DFT results

Within LDA, ScTiW$_4$ [F$\bar{4}$3m, No. 216] is found to have a volume of 17.0 Å³ per atom.
HfWGa4 [F-43m] was studied in PBEsol, where its Poisson's ratio (Hill average) equals 0.410, its longitudinal speed of sound in a polycrystal equals 3.923 km/s, its transverse speed of sound in a polycrystal equals 1.535 km/s and its elastic Debye temperature equals 208.1 K.
Within r2SCAN+rVV10, KNa$_2$SbBr$_6$ [R3, No. 146] is found to have an electron mass (in the ab plane) of 4.6 m_e and an electron mass (along c) of 6.4 m_e.
Within r2SCAN+rVV10, CsSrSmBr6 [P-31c] is found to have a volume of 42.0 Å³ per atom.
Cs$_2$CoVS$_4$ [Fddd, No. 70] was studied in HSE06, where its calculated least direct gap equals 1.65 eV.
LaNiO$_3$ [P2$_1$/m, No. 11] was studied in HSE06, where its volume equals 13.2 Å³ per atom. Measurements on LaNiO3 (R-3c) find a volume of 11.30 Å³/atom (diffraction).
CdI2-type SiS2 [P-3m1] (at 4.5 GPa) was studied in PET-OMAD-S+D3(BJ) (machine-learned potential), where its mean lattice thermal conductivity at 300 K equals 37.42 W/(m K), its lattice thermal conductivity across the c axis at 300 K equals 50.51 W/(m K), its lattice thermal conductivity along the c axis at 300 K equals 11.24 W/(m K) and its mean lattice thermal conductivity at 300 K with a single isotope of each element equals 38.28 W/(m K).
Within r2SCAN, La$_2$CuAl$_2$ [C2/m, No. 12] is found to have an interband ε2 (0.5 eV) of 72, an interband ε2 (0.75 eV) of 48, an interband ε2 (1 eV) of 41, an interband ε2 (1.25 eV) of 32, an interband ε2 (1.5 eV) of 26 and an interband ε2 (2 eV) of 23.
NaMnF$_3$ [Pnma, No. 62] was studied in PBE0, where its isotropic shear modulus equals 28.7 GPa, its isotropic Young's modulus equals 74.8 GPa, its isotropic Poisson's ratio equals 0.305, its elastic constant C11 equals 118 GPa, its elastic constant C12 equals 41.2 GPa and its elastic constant C13 equals 50.8 GPa.
MgMnCr$_4$O$_8$ [F$\bar{4}$3m, No. 216] was studied in r2SCAN+U, where its largest atomic moment equals 4.00 μB, its magnetisation equals 0.00 T and its lead of parallel spins over the best other order equals -26 meV per magnetic atom.
Within r2SCAN, SrIrGa$_3$ [I4mm, No. 107] is found to have an absorption of a small sphere in water (400 to 700 nm) of 26 μm²/μm³ and an absorption of a small sphere in water (700 to 1350 nm) of 3.6 μm²/μm³.
MgAl$_2$TeS$_6$ [C2/c, No. 15] (at 300 K) was studied in r2SCAN, where its median free path (heat carriers) equals 53 nm, its median speed (heat carriers) equals 2.7 km/s and its median lifetime (heat carriers) equals 17 ps.
Nb$_5$Si$_3$(110)/Ca$_2$Al$_2$O$_5$(010) was studied in r2SCAN+rVV10 (remark: this method failed a lab check: work of separation), where its work of separation equals 2.18 J/m².
Within r2SCAN, ZrSi$_2$O$_6$ [C2/c, No. 15] is found to have a bulk modulus of 87 GPa.
TaW$_2$CN$_2$ [Cm, No. 8] was studied in PBEsol, where its lowest optical phonon at the zone centre (negative if imaginary) equals 166.5 cm⁻¹, its electron-phonon coupling constant λ equals 0.442 and its electrons' mean free path at 300 K equals 7.398 nm.
Mn3Ir [P63/mmc] was studied in r2SCAN, where its reflectance (450 nm) equals 54 %, its reflectance (550 nm) equals 55 %, its reflectance (633 nm) equals 55 % and its reflectance (650 nm) equals 55 %.
Within r2SCAN, MnFe2NiN [P4/mmm] is found to have an energy of formation of -0.15 eV per atom.
KSrTi$_2$O$_6$ [P4/mmm, No. 123] was studied in PBEsol, where its energy of formation equals -2.80 eV per atom.
Ti2CuAg3 [P-6m2] was studied in EAM (force field), where its transverse speed of sound in a polycrystal equals 1.896 km/s and its elastic Debye temperature equals 248.1 K.
Within r2SCAN+SOC, valence-band holes in ZnGeAsP [Cc, No. 9] is found to have a Seebeck coefficient at 600 K (doping 1e+18 per cm³) of 564 μV/K, a Seebeck coefficient at 600 K (doping 1e+19 per cm³) of 371 μV/K, a Seebeck coefficient at 600 K (doping 1e+20 per cm³) of 202 μV/K and a Seebeck coefficient at 600 K (doping 1e+21 per cm³) of 78 μV/K.
Within r2SCAN+U+rVV10, Ag$_6$CuCl$_8$ [P$\bar{1}$, No. 2] is found to have a net moment of 0.00 μB per atom.
Within HSE06, KMoSbO$_6$ [Ima2, No. 46] is found to have a calculated band gap of 3.92 eV.
Within r2SCAN, Cu$_3$InO$_6$ [Cmmm, No. 65] is found to have a mean Bader charge (Cu) of 1.39 e, a mean Bader charge (In) of 1.98 e and a mean Bader charge (O) of -1.03 e.
TaNbGeSi3 [P4mm] was studied in PBEsol+DMFT, where its largest lasting moment of a d shell in the paramagnet equals 0.000 μB, its largest instantaneous moment of a d shell equals 1.723 μB and its mass enhancement of the quasiparticles equals 1.036.
HfGeO$_4$ [Cmmm, No. 65] (+2% biaxial strain in the (001) plane) was studied in vdW-DF-cx, where its volume equals 11.3 Å³ per atom. Experimentally, unstrained HfGeO4 (I41/a) has a volume of 10.34 Å³/atom (diffraction).
Within LDA, VP [I4$_1$md, No. 109] is found to have a lowest optical phonon at the zone centre (negative if imaginary) of 236.4 cm⁻¹.
Cl substituting for F in LaCrF6 [Fm-3m] (1 in 24) was studied in PBEsol+DMFT, where its largest lasting moment of a d shell in the paramagnet equals 2.946 μB and its largest instantaneous moment of a d shell equals 3.040 μB.
Within r2SCAN, Co2NiPtN [P4/mmm] is found to have a field gradient Vzz (Co) of -5.39 ×10²¹ V/m², a field gradient's asymmetry (Co) of 0.10, a quadrupole coupling size (Co) of 54.8 MHz, a highest NQR line (Co) of 11.7 MHz, a field gradient Vzz (Ni) of 0.89 ×10²¹ V/m² and a field gradient's asymmetry (Ni) of 0.00.
Within HSE06+SOC, valence-band holes in In$_2$SiF$_6$ [Fmmm, No. 69] is found to have a highest power factor over relaxation time (300 K) of 7.0 ×10¹⁰ W/(m K² s), a highest power factor over relaxation time (600 K) of 17 ×10¹⁰ W/(m K² s) and a highest power factor over relaxation time (900 K) of 28 ×10¹⁰ W/(m K² s).
Within r2SCAN+rVV10, a Ga$_2$SiTe(110) slab [I$\bar{4}$2d, No. 122] is found to have a surface ionization energy of 4.97 eV.
Within r2SCAN, MnNi$_4$Pt$_4$ [I4/mmm, No. 139] is found to have a field gradient Vzz (Mn) of 2.93 ×10²¹ V/m², a field gradient's asymmetry (Mn) of 0.00, a quadrupole coupling size (Mn) of 23.4 MHz, a highest NQR line (Mn) of 7.02 MHz, a field gradient Vzz (Ni) of 2.29 ×10²¹ V/m² and a field gradient's asymmetry (Ni) of 0.67.
HgBeSe$_2$ [I$\bar{4}$2d, No. 122] was studied in r2SCAN, where its electron mass (in the ab plane) equals 0.15 m_e and its electron mass (along c) equals 0.19 m_e.